Calculated properties

Ca$_2$LuNi$_7$P$_3$ (space group I$\bar{4}$m2, no. 119) was studied in PBEsol+DMFT, where its electronic heat capacity coefficient equals 18.97 mJ/(mol K²).
Within PBEsol+DMFT, Ba2CoCuN (space group P4/mmm) is found to have an electronic heat capacity coefficient of 19.605 mJ/(mol K²).
Within PBEsol+DMFT, Sc$_2$FeCo$_3$ (space group R$\bar{3}$m, no. 166) is found to have an electronic heat capacity coefficient of 45.660 mJ/(mol K²).
The (110) surface of Zr3Pd2In (space group P4/mmm) (4.4 Å film) was studied in PBEsol+DMFT, where its electronic heat capacity coefficient equals 30.936 mJ/(mol K²).
V$_3$PtB$_4$ (space group Pmmm, no. 47) was studied in PBEsol+DMFT, where its electronic heat capacity coefficient equals 20.728 mJ/(mol K²).
Within PBEsol+DMFT, CoNi (space group P4/nmm) is found to have an electronic heat capacity coefficient of 38.46 mJ/(mol K²).
Within PBEsol+DMFT, T′-phase La$_2$CuO$_4$ is found to have an electronic heat capacity coefficient of 2.821 mJ/(mol K²).
Within PBEsol+DMFT, IrCo5 (space group P-62m) (+2.4% shear strain between [1-100] and [0001]) is found to have an electronic heat capacity coefficient of 68.10 mJ/(mol K²).
Within PBEsol+DMFT, Nb$_6$Co$_7$ μ phase is found to have an electronic heat capacity coefficient of 54.52 mJ/(mol K²).
Within PBEsol+DMFT, MgRh$_2$In (space group Fm$\bar{3}$m, no. 225) is found to have an electronic heat capacity coefficient of 3.620 mJ/(mol K²).
Within PBEsol+DMFT, shandite-type Ni$_3$In$_2$Se$_2$ (+2% biaxial strain in the (0001) plane, other dimensions held) is found to have an electronic heat capacity coefficient of 10.423 mJ/(mol K²).
Y4Co4Si3Ge (space group I4mm) was studied in PBEsol+DMFT, where its electronic heat capacity coefficient equals 24.00 mJ/(mol K²).
ScNb2Si2 (space group P4/mbm) was studied in PBEsol+DMFT, where its electronic heat capacity coefficient equals 5.355 mJ/(mol K²).
Sc$_4$TiCd$_5$ (space group P4/mmm, no. 123) (+1% biaxial strain in the (110) plane) was studied in PBEsol+DMFT, where its electronic heat capacity coefficient equals 29.09 mJ/(mol K²).
Within PBEsol+DMFT, LaNiO$_3$ (space group Imma, no. 74) is found to have an electronic heat capacity coefficient of 9.380 mJ/(mol K²). In experiments on LaNiO3 (R-3c), the Sommerfeld coefficient is 11.7 mJ/(mol K²) (on a single crystal).
Within PBEsol+DMFT, Ni$_2$Cu (001) (space group I4$_1$/amd, no. 141) (5.2 Å film) is found to have an electronic heat capacity coefficient of 82.80 mJ/(mol K²).
Zr2NbN3 (space group Immm) was studied in PBEsol+DMFT, where its electronic heat capacity coefficient equals 5.076 mJ/(mol K²).
CoAlGe (space group P4$_2$/mmc, no. 131) was studied in PBEsol+DMFT, where its electronic heat capacity coefficient equals 5.631 mJ/(mol K²).
Within PBEsol+DMFT, Sc2NiAs (space group Amm2) is found to have an electronic heat capacity coefficient of 5.336 mJ/(mol K²).
Y$_5$TiZn$_6$ (space group Immm, no. 71) was studied in PBEsol+DMFT, where its electronic heat capacity coefficient equals 32.51 mJ/(mol K²).
Within PBEsol+DMFT, Ni$_3$Cu (space group I4/mmm, no. 139) is found to have an electronic heat capacity coefficient of 48.12 mJ/(mol K²).
BaPd$_2$Si (space group P6$_3$/mmc, no. 194) was studied in PBEsol+DMFT, where its electronic heat capacity coefficient equals 5.220 mJ/(mol K²).
CoGe (100) (space group Pnma, no. 62) (10.7 Å film) was studied in PBEsol+DMFT, where its electronic heat capacity coefficient equals 17.750 mJ/(mol K²).
Within PBEsol+DMFT, Fe$_3$B (space group Pnma, no. 62) is found to have an electronic heat capacity coefficient of 43.56 mJ/(mol K²).
Hf$_2$V$_2$CN$_2$ (space group Imm2, no. 44) (on the lattice of Hf2Nb2CN2) was studied in PBEsol+DMFT, where its electronic heat capacity coefficient equals 18.676 mJ/(mol K²).
Within PBEsol+DMFT, TaCo2In (space group Fm-3m) is found to have an electronic heat capacity coefficient of 23.920 mJ/(mol K²).
Within PBEsol+DMFT, PtCo4In (space group P-6m2) is found to have an electronic heat capacity coefficient of 90.00 mJ/(mol K²).
DyRuAsO (space group P4/nmm, no. 129) was studied in PBEsol+DMFT, where its electronic heat capacity coefficient equals 2.636 mJ/(mol K²).
MnB$_4$ (space group Immm, no. 71) (+2.4% biaxial strain in the (100) plane) was studied in PBEsol+DMFT, where its electronic heat capacity coefficient equals 8.690 mJ/(mol K²).
rhombohedral Ni$_3$Se$_2$ (0001) (space group R32, no. 155) (14.2 Å film) was studied in PBEsol+DMFT, where its electronic heat capacity coefficient equals 12.890 mJ/(mol K²).
CoAu$_2$In (space group Pmmm, no. 47) was studied in PBEsol+DMFT, where its electronic heat capacity coefficient equals 14.540 mJ/(mol K²).
V2InGe (space group P4/mmm) was studied in PBEsol+DMFT, where its electronic heat capacity coefficient equals 9.132 mJ/(mol K²).